First-principles data

Within MACE-MPA-0 (machine-learned potential), FeCo4 (I4/m) is found to have an average volume per atom of 11.2 Å^3/atom.
Within PET-MAD-S 1.6+D3(BJ) (machine-learned potential), MgSnF6 (P4/mmm) is found to have an average volume per atom of 16.0 Å^3/atom.
CaNiPdAs2 (I-4m2) was studied in r2SCAN, where its average volume per atom equals 17.7 Å^3/atom.
YCu3Ge2 (Pmmn) was studied in r2SCAN, where its average volume per atom equals 15.9 Å^3/atom.
Within r2SCAN+rVV10, ZrSeCl (Pmmn) is found to have an average volume per atom of 24.0 Å^3/atom.
Within r2SCAN, V6AuAl5 (Immm) is found to have an average volume per atom of 14.8 Å^3/atom.
NaErO2 (C2/c) was studied in r2SCAN, where its average volume per atom equals 13.1 Å^3/atom. Measurements on NaErO2 (C2/c) find a volume of 13.45 Å³/atom (diffraction).
Within PBEsol, MnFeCo (Cmme) (2 + 2 superlattice) is found to have an average volume per atom of 10.8 Å^3/atom.